monoclinic Zr2Hf3Sb2 (#12) / r2SCAN / N(EF) with SOC 0.75 per eV per atom
Zn2GaCr3Te8 (R-3m), at 300 K / r2SCAN+rVV10 / a-axis lattice thermal conductivity of a single 100 nm grain 2.6 W/m·K / κL along b in a single 100 nm grain 2.6 W/m·K / lattice contribution to the thermal conductivity along c within one grain of size 100 nm 2.3 W/m·K
orthorhombic SnScAuSeS2 (#63) / r2SCAN / C44 9.0 GPa / C55 23.9 GPa / C66 31.3 GPa
hexagonal AuYGe (#186) / optB86b-vdW / a 4.441 Å / lattice parameter c 7.270 Å; vs expt.: a = 4.41, c = 7.309 Å (diffraction)
orthorhombic Rb4O8ICl3 (#44), +1% uniaxial strain along [010] / PET-OMAD-S (machine-learned potential) / energy relative to the unstrained structure 0.139 meV per atom / σ (uniaxial, tension positive) 0.212 GPa
rhombohedral AuCoRh2Mg4 (#166) / SevenNet-0 (machine-learned potential) / Hill shear modulus 24.89 GPa / aggregate Young's modulus Y (VRH) 68.61 GPa / elastic stiffness coefficient c11 151.5 GPa / elastic stiffness coefficient c12 73.11 GPa / elastic stiffness coefficient c13 56.19 GPa / elastic stiffness coefficient c33 169.4 GPa
orthorhombic GaTi6C4 (#63) / r2SCAN / D_calc 5.11 g cm⁻³ / energy above the convex hull of competing phases 16 meV per atom / E_coh 6.48 eV atom⁻¹ / total density of states (TDOS) at EF 0.41 per eV per atom
Pb2HfO4 (Pbam), (110) surface / r2SCAN+rVV10 / specific surface energy 0.48 J/m²
tetragonal strontium gallium tantalate (#87), electron transport / HSE06 with spin–orbit coupling / maximum power factor divided by relaxation time at 300 K with a Seebeck coefficient magnitude of at least 100 μV/K 10 ×10¹⁰ W/(m K² s)
Sr2Zn2Sb2O (P63/mmc) / HSE06 / computed Eg^dir 1.73 eV / computed band gap with SOC 0.92 eV / computed lowest direct energy gap with spin–orbit effects 1.50 eV
tetragonal WTi2Zr (#123) / r2SCAN / orbital-resolved DOS at EF for Zr 4d (eV⁻¹ per Zr atom) 1.79 / orbital-resolved DOS at EF for Ti 3d (eV⁻¹ per Ti atom) 1.32 / orbital-resolved DOS at EF for W 5d (eV⁻¹ per W atom) 1.05
orthorhombic Sn6NiLu2 (#65) / r2SCAN / 5s orbital population per Sn atom (occupied states) 1.4 / occupied Sn 5s band center relative to the Fermi level -7.48 eV / 5p orbital population per Sn atom (occupied states) 2.7 / occupied Sn 5p band center relative to the Fermi level -3.24 eV
monoclinic ScY5N6 (#12), neutral missing Y atom, site 2a at 0 0 0, Y-rich / r2SCAN / unrelaxed E_form 10.56 eV
orthorhombic ZnLa6Si2 (#71) / r2SCAN / C44 24.7 GPa / C55 22.5 GPa / C66 20.0 GPa
AgCSO3F3 (R-3), electrons / HSE06 with spin–orbit coupling / peak relaxation-time-normalized power factor at 300 K 5.4 ×10¹⁰ W/(m K² s) / peak relaxation-time-normalized power factor at 600 K 10 ×10¹⁰ W/(m K² s) / peak relaxation-time-normalized power factor at 900 K 15 ×10¹⁰ W/(m K² s)
tetragonal Sn2Zn2La (#139) / r2SCAN / Drude plasma frequency 5.48 eV / rms band velocity at the Fermi level 10.7 ×10⁵ m/s / figure of merit ρ0λ 18.0 ×10⁻¹⁶ Ω m² / minimum plasma frequency 1.78 eV / maximum plasma frequency 6.59 eV / ρ0λ along the best axis 12.5 ×10⁻¹⁶ Ω m²
η-carbide-type Ni2Ti4O / r2SCAN / ΔEf -1.15 eV atom⁻¹
hexagonal CdRbAs (#194) / r2SCAN with spin–orbit coupling / hole-band spin splitting 0.00 meV / valence-band spin-splitting strength αv 0.00 eV Å / conduction-band spin splitting Δc 0.00 meV / conduction-band spin-splitting coefficient α 0.00 eV Å
silinaite (NaLiSi2O5·2H2O), p-type carriers / r2SCAN with spin–orbit coupling / thermoelectric power (TEP) at 600 K with doping of 1e+18 per cubic centimetre 795 μV/K / thermoelectric power (TEP) at 600 K with doping of 1e+19 per cubic centimetre 597 μV/K / thermoelectric power (TEP) at 600 K with doping of 1e+20 per cubic centimetre 399 μV/K / thermoelectric power (TEP) at 600 K with doping of 1e+21 per cubic centimetre 202 μV/K
InSbO3 (R-3) / r2SCAN+rVV10 / shear modulus 23.0 GPa / modulus of elasticity 57.6 GPa / ν 0.25 / D_calc 5.68 g cm⁻³ / inverse volume compressibility 22.6 GPa / universal anisotropy index (5G_V/GR + KV/KR − 6) 5.5
monoclinic ScY2Rb3Te6 (#12) / r2SCAN+rVV10 / electron density-of-states effective mass 1.6 m_e / NC (300 K) 4.9e+19 per cm³ / energy separation to the next conduction band 0.16 eV / effective mass of holes 0.51 m_e / DOS effective mass m*_DOS (holes) 1.0 m_e / VB effective density of states at 300 K 2.6e+19 per cm³
monoclinic FeSrP2O7 (#14) / r2SCAN+U / average on-site plus induced spin moment μs per Fe 4 μ_B
monoclinic CdAg2SiSe2S2 (#5), P atom occupying a Si lattice site / r2SCAN with HSE06 band edges (remark: further charges may be stable) / zero-phonon energy for hole capture at a centre of charge -1 1.33 eV / Franck–Condon shift for hole capture at charge -1 0.70 eV / PL band maximum ħω_max for radiative capture of a VBM hole in charge state -1 0.63 eV / emission bandwidth at 300 K for hole capture by a center of charge -1 0.45 eV
triclinic RuZn2Cl8 (#2) / r2SCAN+rVV10 / energy above the convex hull 23 meV per atom / E_coh 2.98 eV atom⁻¹ / D_calc 3.43 g cm⁻³